Calculated properties

DFT (r2SCAN) run on Y4FeAg [C2/c] finished: largest spin moment within a sphere = 2.35 μB
DFT (r2SCAN) run on AuRhSnS3 [Cmcm] finished: electrons per atom (filled shells, Au 5d) = 9.6, band centre from the Fermi level (filled shells, Au 5d) = -4.09 eV, electrons per atom (filled shells, Rh 4d) = 7.8, band centre from the Fermi level (filled shells, Rh 4d) = -2.96 eV, electrons per atom (filled shells, Sn 5s) = 1.5, band centre from the Fermi level (filled shells, Sn 5s) = -6.94 eV
DFT (r2SCAN) run on Rb2AgGaF6 [Fm-3m] finished: electrons per atom (filled shells, Rb 4p) = 6.0, band centre from the valence band top (filled shells, Rb 4p) = -9.22 eV, electrons per atom (filled shells, Ag 4d) = 10, band centre from the valence band top (filled shells, Ag 4d) = -0.83 eV, electrons per atom (filled shells, Ga 4s) = 0.4, band centre from the valence band top (filled shells, Ga 4s) = -7.10 eV
r²SCAN+rVV10 run on SrCaMgSbAs [Cmc21], absolute temperature 600 K finished: median free path (heat carriers) = 14 nm, median speed (heat carriers) = 2.3 km/s, median lifetime (heat carriers) = 5.3 ps
DFT (r2SCAN) run on Sc6Mg2CN [Fm-3m] finished: magnetisation = 0.088 T, spin polarisation at Fermi level = -55 %
r²SCAN+U run on Ba2CeReO6 [C2/m] finished: nearest neighbours (Re–O) = 2.01 Å, nearest neighbours (Ce–O) = 2.25 Å, nearest neighbours (Ba–O) = 2.83 Å
r²SCAN+rVV10 run on Ba2Mg2As2O [P63/mmc] finished: electron density of states mass = 0.96 m_e, effective density of conduction states at 300 K = 2.4e+19 per cm³, distance to the next conduction band = 0.08 eV, hole mass = 0.90 m_e, hole density of states mass = 1.5 m_e, effective density of valence states at 300 K = 4.4e+19 per cm³
r²SCAN+rVV10 run on C28H40NiO2P2 [P-1] finished: elastic constant (C45) = 0.6 GPa, elastic constant (C46) = 3.4 GPa, elastic constant (C56) = -1.3 GPa
DFT (r2SCAN) run on Cu2GeO3 [Cc] finished: volume = 12.4 Å³/atom
DFT (r2SCAN) run on La5NdAl6O18 [P321] finished: volume = 10.9 Å³/atom
r²SCAN+rVV10 with HSE06 band edges run on CaAcAgTe3 [P21/m], Zr on Ac's site, in the growth that favours it most finished: formation energy with Fermi level in mid gap = 1.46 eV
DFT (r2SCAN) run on MgPuF6 [Fm-3m] finished: effective density of valence states at 300 K = 1.6e+21 per cm³, distance to the next valence band of its spin = 0.19 eV, distance to the valence top of the other spin = 2.45 eV
DFT (LDA) run on In4SeS3 [Cm], -1% biaxial strain in the (100) plane finished: energy relative to the unstrained cell = 1.546 meV/atom, mean in-plane stress, positive in tension = -0.966 GPa
r²SCAN+U+rVV10 run on CsNa2TiBr6 [P1] finished: electron density of states mass = 5.2 m_e, effective density of conduction states at 300 K = 3e+20 per cm³, distance to the next conduction band of its spin = 0.06 eV, distance to the conduction bottom of the other spin = 0.71 eV, hole mass = 8.3 m_e, hole density of states mass = 6.0 m_e
r²SCAN+rVV10 run on tetragonal FePt (101)/β-BeO2H2 (101) junction finished: shortest distance across = 1.99 Å, interface dipole = 1.50 eV
r²SCAN+rVV10 run on EuAuSb [P63/mmc] finished: states at the Fermi level per eV per atom of its element (Eu 5d) = 0.18, states at the Fermi level per eV per atom of its element (Eu 4f) = 0.10, states at the Fermi level per eV per atom of its element (Au 5d) = 0.026, states at the Fermi level per eV per atom of its element (Sb 5s) = 0.008, states at the Fermi level per eV per atom of its element (Sb 5p) = 0.058
DFT (r2SCAN) run on Sc2AgAl3 [P-6m2] finished: elastic constant (C11) = 191 GPa, elastic constant (C12) = 59.9 GPa, elastic constant (C13) = 52.8 GPa, elastic constant (C33) = 118 GPa, elastic constant (C44) = 65.9 GPa
r²SCAN+rVV10 run on Sr2AgP [R-3m] finished: bulk modulus = 30 GPa
a Pourbaix diagram (r²SCAN, with tabulated energies of ions and oxides) run on magnesia (MgO), pH: 7 finished: driving force to decompose in water at pH 7 and 1.23 V = 0.39 eV per atom, share of its atoms other than O and H that dissolve or leave as gas at pH 7 and 1.23 V = 100 %, volume of the solids with oxygen that it turns into at pH 7 and 1.23 V, over its own = 0.0
r²SCAN+U run on Ac2CoMnO6 [Fm-3m] finished: mean spins with what they induce (Co) = 3 μB, mean spins with what they induce (Mn) = 3 μB
r²SCAN-L run on WCr4 [I4/m], neutral H interstitial (H_i), 25 atoms/cell finished: density of states within about 0.4 eV of the Fermi level = 0.763 states/eV per atom
r²SCAN+rVV10 run on HgInGaSe4 [I-4] finished: electrons per atom (filled shells, Hg 5d) = 10, band centre from the valence band top (filled shells, Hg 5d) = -6.35 eV, electrons per atom (filled shells, In 5s) = 1.0, band centre from the valence band top (filled shells, In 5s) = -5.84 eV, electrons per atom (filled shells, In 5p) = 1.6, electrons per atom (filled shells, Ga 4s) = 1.0
DFT (r2SCAN) run on Sc3Ru3Ge2P [P-62m] finished: wavelength (dip in reflectance) = 460 nm, reflectance (dip in reflectance) = 46 %
r²SCAN+rVV10 run on C8H9NO3 [P21] finished: mean electron effective mass = 3.00 m_e